Simulation summary

| Formula | Space group | System | Theory | Result | expt. |
|---|---|---|---|---|---|
| perovskite KZnF₃ | - | - | PET-OMAD-S (machine-learned potential) | softest optical mode frequency at q = 0 (negative if unstable) 115.4 cm^-1; directionally averaged linear coefficient of thermal expansion (CTE) at 300 K 14.31 ppm/K; mode-averaged Grüneisen parameter at T = 300 K 1.175; isobaric heat capacity at 300 K 115.00 J/(mol K); entropy S at T = 298.15 K 153.15 J/(mol K) | linear thermal expansion coefficient 15 10⁻⁶/K (295 K, X-ray diffraction) |
| Sc3BTl | Pm-3m | - | DFT (PBEsol) | softest optical mode frequency at q = 0 (negative if unstable) 97.84 cm^-1; directionally averaged linear coefficient of thermal expansion (CTE) at 300 K 9.723 ppm/K; mode-averaged Grüneisen parameter at T = 300 K 1.259; isobaric heat capacity at 300 K 114.95 J/(mol K); entropy S at T = 298.15 K 162.30 J/(mol K) | - |
| cubic PbF₂ | - | under 5 GPa | PET-OMAD-S (machine-learned potential) | softest optical mode frequency at q = 0 (negative if unstable) 142.2 cm^-1; directionally averaged linear coefficient of thermal expansion (CTE) at 300 K 18.05 ppm/K; mode-averaged Grüneisen parameter at T = 300 K 2.148; isobaric heat capacity at 300 K 72.54 J/(mol K); entropy S at T = 298.15 K 103.98 J/(mol K) | PbF2 (fluorite, Fm-3m) at ambient pressure: Grüneisen parameter 0.8 (low-temperature limit), heat capacity 74.28 J/(mol K) (300 K); PbF2 (β, Fm-3m) at ambient pressure: linear thermal expansion coefficient 29 10⁻⁶/K (300 K), standard entropy 114.4 J/(mol K) (298.15 K) |
| CaF₂ | Fm3̄m | - | DFT (PBEsol) | softest optical mode frequency at q = 0 (negative if unstable) 254.1 cm^-1; directionally averaged linear coefficient of thermal expansion (CTE) at 300 K 18.48 ppm/K; mode-averaged Grüneisen parameter at T = 300 K 1.786; isobaric heat capacity at 300 K 67.59 J/(mol K); entropy S at T = 298.15 K 69.15 J/(mol K) | linear thermal expansion coefficient 19.5 10⁻⁶/K, Grüneisen parameter 1.89 (345 K), heat capacity 67.03 J/(mol K) (fluorite, 298 K), standard entropy 68.5 J/(mol K) (298 K) |
| A15 Zr₃Au | - | - | PET-OMAD-S (machine-learned potential) | softest optical mode frequency at q = 0 (negative if unstable) 89.37 cm^-1; directionally averaged linear coefficient of thermal expansion (CTE) at 300 K 9.099 ppm/K; mode-averaged Grüneisen parameter at T = 300 K 1.626; isobaric heat capacity at 300 K 97.80 J/(mol K); entropy S at T = 298.15 K 157.00 J/(mol K) | - |
| antiperovskite Ti₃InC | - | - | PET-OMAD-S (machine-learned potential) | softest optical mode frequency at q = 0 (negative if unstable) 163.4 cm^-1; directionally averaged linear coefficient of thermal expansion (CTE) at 300 K 7.502 ppm/K; mode-averaged Grüneisen parameter at T = 300 K 1.403; isobaric heat capacity at 300 K 105.90 J/(mol K); entropy S at T = 298.15 K 121.60 J/(mol K) | - |
| antifluorite Mg2Sn | Fm-3m | - | PET-OMAD-S (machine-learned potential) | softest optical mode frequency at q = 0 (negative if unstable) 185.9 cm^-1; directionally averaged linear coefficient of thermal expansion (CTE) at 300 K 17.29 ppm/K; mode-averaged Grüneisen parameter at T = 300 K 1.449; isobaric heat capacity at 300 K 72.60 J/(mol K); entropy S at T = 298.15 K 107.34 J/(mol K) | linear thermal expansion coefficient 16 10⁻⁶/K (300 K), Grüneisen parameter 1.27 (high-temperature value, thermal expansion), heat capacity 72.5 J/(mol K) (300 K), standard entropy 24.25 cal/(mol K) (298 K) |
| hcp Ti | - | - | DFT (PBEsol) | softest optical mode frequency at q = 0 (negative if unstable) 126.7 cm^-1; directionally averaged linear coefficient of thermal expansion (CTE) at 300 K 7.452 ppm/K; mode-averaged Grüneisen parameter at T = 300 K 1.105; isobaric heat capacity at 300 K 24.31 J/(mol K); entropy S at T = 298.15 K 31.73 J/(mol K) | linear thermal expansion coefficient 8.5 10⁻⁶/K (hexagonal), Grüneisen parameter 1.15 (295 K, from tabulated expansion), heat capacity 25.3 J/(mol K) (solid), standard entropy 30.72 J/(mol K) (298 K) |
| WZ AlAs | - | - | DFT (PBEsol) | softest optical mode frequency at q = 0 (negative if unstable) 67.14 cm^-1; directionally averaged linear coefficient of thermal expansion (CTE) at 300 K 3.542 ppm/K; linear thermal expansivity normal to the c-axis at 300 K 3.598 ppm/K; CTE ∥ c at 300 K 3.429 ppm/K; mode-averaged Grüneisen parameter at T = 300 K 0.479; isobaric heat capacity at 300 K 44.24 J/(mol K) | AlAs (F-43m): linear thermal expansion coefficient 5.2 10⁻⁶/K (300 K), Grüneisen parameter 0.66 (high-temperature value, thermal expansion), heat capacity 45.8 J/(mol K) (298.15 K); AlAs (sphalerite, F-43m): linear thermal expansion coefficient 5.2 10⁻⁶/K (300 to 1100 K, mean, from lattice parameter data) |
| BaAgAs | P6₃/mmc | - | PET-OMAD-S (machine-learned potential) | softest optical mode frequency at q = 0 (negative if unstable) 62.43 cm^-1; directionally averaged linear coefficient of thermal expansion (CTE) at 300 K 17.83 ppm/K; linear thermal expansivity normal to the c-axis at 300 K 8.648 ppm/K; CTE ∥ c at 300 K 36.19 ppm/K; mode-averaged Grüneisen parameter at T = 300 K 1.641; isobaric heat capacity at 300 K 75.06 J/(mol K) | - |
| rorisite (CaFCl) | - | - | DFT (PBEsol) | softest optical mode frequency at q = 0 (negative if unstable) 139.9 cm^-1; directionally averaged linear coefficient of thermal expansion (CTE) at 300 K 23.38 ppm/K; mode-averaged Grüneisen parameter at T = 300 K 1.795; isobaric heat capacity at 300 K 70.86 J/(mol K); entropy S at T = 298.15 K 84.00 J/(mol K) | - |
| beta-HGaO₂ | - | - | DFT (PBEsol) | softest optical mode frequency at q = 0 (negative if unstable) 150.7 cm^-1; directionally averaged linear coefficient of thermal expansion (CTE) at 300 K 8.328 ppm/K; mode-averaged Grüneisen parameter at T = 300 K 1.306; isobaric heat capacity at 300 K 58.64 J/(mol K); entropy S at T = 298.15 K 49.56 J/(mol K) | HGaO2 (Pnma): standard entropy 51.6 J/(mol K) (298.15 K, low-temperature heat capacity calorimetry) |
| LiAu₂Al | Fm3̄m | - | DFT-LDA | softest optical mode frequency at q = 0 (negative if unstable) 85.98 cm^-1; directionally averaged linear coefficient of thermal expansion (CTE) at 300 K 16.88 ppm/K; mode-averaged Grüneisen parameter at T = 300 K 2.424; isobaric heat capacity at 300 K 94.48 J/(mol K); entropy S at T = 298.15 K 143.52 J/(mol K) | - |
| L12 LuPt3 | Pm-3m | - | PET-OMAD-S (machine-learned potential) | softest optical mode frequency at q = 0 (negative if unstable) 114.7 cm^-1; directionally averaged linear coefficient of thermal expansion (CTE) at 300 K 9.995 ppm/K; mode-averaged Grüneisen parameter at T = 300 K 2.314; isobaric heat capacity at 300 K 99.56 J/(mol K); entropy S at T = 298.15 K 170.84 J/(mol K) | - |
| xenotime YPO₄ | - | - | PET-OMAD-S (machine-learned potential) | softest optical mode frequency at q = 0 (negative if unstable) 109.4 cm^-1; directionally averaged linear coefficient of thermal expansion (CTE) at 300 K 4.664 ppm/K; linear thermal expansivity normal to the c-axis at 300 K 4.239 ppm/K; CTE ∥ c at 300 K 5.514 ppm/K; mode-averaged Grüneisen parameter at T = 300 K 0.825; isobaric heat capacity at 300 K 101.22 J/(mol K) | linear thermal expansion coefficient 5.4 10⁻⁶/K (xenotime, high-temperature XRD), linear thermal expansion coefficient 5.7 10⁻⁶/K (zircon, 298 to 1273 K, dilatometer), linear thermal expansion coefficient 6 10⁻⁶/K (zircon, along c, 293 to 1293 K, high-temperature XRD), heat capacity 99.24 J/(mol K) (298.15 K, experimental value quoted from Gavrichev et al. 2010) |
| TaMo3 | P4/mmm | - | DFT (PBEsol) | softest optical mode frequency at q = 0 (negative if unstable) 130.1 cm^-1; directionally averaged linear coefficient of thermal expansion (CTE) at 300 K 4.950 ppm/K; linear thermal expansivity normal to the c-axis at 300 K 4.635 ppm/K; CTE ∥ c at 300 K 5.579 ppm/K; mode-averaged Grüneisen parameter at T = 300 K 1.589; isobaric heat capacity at 300 K 94.92 J/(mol K) | - |
| Cu3Au-type NbIr₃ | - | - | PET-OMAD-S (machine-learned potential) | softest optical mode frequency at q = 0 (negative if unstable) 136.2 cm^-1; directionally averaged linear coefficient of thermal expansion (CTE) at 300 K 6.039 ppm/K; mode-averaged Grüneisen parameter at T = 300 K 2.042; isobaric heat capacity at 300 K 96.24 J/(mol K); entropy S at T = 298.15 K 135.32 J/(mol K) | - |
| Al₃NP₂ | P3m1 | - | DFT (PBEsol) | softest optical mode frequency at q = 0 (negative if unstable) 86.77 cm^-1; directionally averaged linear coefficient of thermal expansion (CTE) at 300 K 5.982 ppm/K; linear thermal expansivity normal to the c-axis at 300 K 9.678 ppm/K; mode-averaged Grüneisen parameter at T = 300 K 0.934; isobaric heat capacity at 300 K 119.16 J/(mol K); entropy S at T = 298.15 K 118.14 J/(mol K) | - |
| Pd₂In₃ | P3̄m1 | - | PET-OMAD-S (machine-learned potential) | softest optical mode frequency at q = 0 (negative if unstable) 87.39 cm^-1; directionally averaged linear coefficient of thermal expansion (CTE) at 300 K 15.30 ppm/K; linear thermal expansivity normal to the c-axis at 300 K 17.14 ppm/K; CTE ∥ c at 300 K 11.63 ppm/K; mode-averaged Grüneisen parameter at T = 300 K 2.258; isobaric heat capacity at 300 K 124.95 J/(mol K) | - |
| PtHg₂ | P4/mmm | - | PET-OMAD-S (machine-learned potential) | softest optical mode frequency at q = 0 (negative if unstable) 48.59 cm^-1; directionally averaged linear coefficient of thermal expansion (CTE) at 300 K 9.807 ppm/K; linear thermal expansivity normal to the c-axis at 300 K 13.57 ppm/K; CTE ∥ c at 300 K 2.287 ppm/K; mode-averaged Grüneisen parameter at T = 300 K 1.514; isobaric heat capacity at 300 K 74.46 J/(mol K) | - |
| TiNiSb | F4̄3m | - | PET-OMAD-S (machine-learned potential) | softest optical mode frequency at q = 0 (negative if unstable) 210.1 cm^-1; directionally averaged linear coefficient of thermal expansion (CTE) at 300 K 12.37 ppm/K; mode-averaged Grüneisen parameter at T = 300 K 2.033; isobaric heat capacity at 300 K 72.03 J/(mol K); entropy S at T = 298.15 K 98.52 J/(mol K) | - |
| Al₃NAs₂ | I4̄m2 | - | DFT (PBEsol) | softest optical mode frequency at q = 0 (negative if unstable) 78.59 cm^-1; directionally averaged linear coefficient of thermal expansion (CTE) at 300 K 4.786 ppm/K; mode-averaged Grüneisen parameter at T = 300 K 0.680; isobaric heat capacity at 300 K 125.76 J/(mol K); entropy S at T = 298.15 K 139.56 J/(mol K) | - |
| cubic perovskite CsCdF₃ | Pm3̄m | - | DFT (PBEsol) | softest optical mode frequency at q = 0 (negative if unstable) 76.02 cm^-1; directionally averaged linear coefficient of thermal expansion (CTE) at 300 K 13.81 ppm/K; mode-averaged Grüneisen parameter at T = 300 K 1.196; isobaric heat capacity at 300 K 117.95 J/(mol K); entropy S at T = 298.15 K 184.55 J/(mol K) | - |
| NbRh3 | Pm-3m | - | PET-OMAD-S (machine-learned potential) | softest optical mode frequency at q = 0 (negative if unstable) 154.7 cm^-1; directionally averaged linear coefficient of thermal expansion (CTE) at 300 K 8.595 ppm/K; mode-averaged Grüneisen parameter at T = 300 K 2.334; isobaric heat capacity at 300 K 95.80 J/(mol K); entropy S at T = 298.15 K 123.72 J/(mol K) | - |
| CaMg₂Bi₂ | P3̄m1 | - | PET-OMAD-S (machine-learned potential) | softest optical mode frequency at q = 0 (negative if unstable) 57.94 cm^-1; directionally averaged linear coefficient of thermal expansion (CTE) at 300 K 18.40 ppm/K; linear thermal expansivity normal to the c-axis at 300 K 14.06 ppm/K; CTE ∥ c at 300 K 27.08 ppm/K; mode-averaged Grüneisen parameter at T = 300 K 1.459; isobaric heat capacity at 300 K 122.45 J/(mol K) | - |
| L12 ScPt3 | Pm-3m | - | DFT (PBEsol) | softest optical mode frequency at q = 0 (negative if unstable) 126.0 cm^-1; directionally averaged linear coefficient of thermal expansion (CTE) at 300 K 8.729 ppm/K; mode-averaged Grüneisen parameter at T = 300 K 2.299; isobaric heat capacity at 300 K 98.40 J/(mol K); entropy S at T = 298.15 K 142.36 J/(mol K) | - |
| ordered Cd₀.₅Zn₀.₅Se | R3m | - | DFT (PBEsol) | softest optical mode frequency at q = 0 (negative if unstable) 39.82 cm^-1; directionally averaged linear coefficient of thermal expansion (CTE) at 300 K 6.234 ppm/K; mode-averaged Grüneisen parameter at T = 300 K 0.676; isobaric heat capacity at 300 K 47.96 J/(mol K); entropy S at T = 298.15 K 79.38 J/(mol K) | - |
| CaCN₂ | R3̄m | - | DFT (PBEsol) | softest optical mode frequency at q = 0 (negative if unstable) 249.3 cm^-1; isobaric heat capacity at 300 K 68.92 J/(mol K); entropy S at T = 298.15 K 71.12 J/(mol K) | heat capacity 83.24 J/(mol K) (298.15 K), standard entropy 81.6 J/(mol K) (F5_1, 298 K) |
| MoTaW₂ | P4/mmm | - | DFT (PBEsol) | softest optical mode frequency at q = 0 (negative if unstable) 150.1 cm^-1; directionally averaged linear coefficient of thermal expansion (CTE) at 300 K 4.616 ppm/K; linear thermal expansivity normal to the c-axis at 300 K 4.600 ppm/K; CTE ∥ c at 300 K 4.646 ppm/K; mode-averaged Grüneisen parameter at T = 300 K 1.599; isobaric heat capacity at 300 K 95.88 J/(mol K) | - |
| Be | P6₃/mmc | - | DFT (PBEsol) | softest optical mode frequency at q = 0 (negative if unstable) 468.1 cm^-1; directionally averaged linear coefficient of thermal expansion (CTE) at 300 K 9.994 ppm/K; linear thermal expansivity normal to the c-axis at 300 K 11.02 ppm/K; CTE ∥ c at 300 K 7.934 ppm/K; mode-averaged Grüneisen parameter at T = 300 K 1.134; isobaric heat capacity at 300 K 15.68 J/(mol K) | linear thermal expansion coefficient 11.6 10⁻⁶/K (hcp, 293 K), linear thermal expansion coefficient 12 10⁻⁶/K (α, hcp, in the basal plane, 293 K), linear thermal expansion coefficient 11 10⁻⁶/K (A3, single crystal, along c), Grüneisen parameter 1.16, heat capacity 16.45 J/(mol K) (standard conditions) |
| HfSTe | F4̄3m | - | DFT (PBEsol) | softest optical mode frequency at q = 0 (negative if unstable) 47.24 cm^-1; directionally averaged linear coefficient of thermal expansion (CTE) at 300 K 10.73 ppm/K; mode-averaged Grüneisen parameter at T = 300 K 0.880; isobaric heat capacity at 300 K 71.28 J/(mol K); entropy S at T = 298.15 K 113.19 J/(mol K) | - |
| HfRuNiSi2 | I-4m2 | - | PET-OMAD-S (machine-learned potential) | softest optical mode frequency at q = 0 (negative if unstable) 113.2 cm^-1; directionally averaged linear coefficient of thermal expansion (CTE) at 300 K 9.195 ppm/K; mode-averaged Grüneisen parameter at T = 300 K 2.048; isobaric heat capacity at 300 K 110.25 J/(mol K); entropy S at T = 298.15 K 135.65 J/(mol K) | - |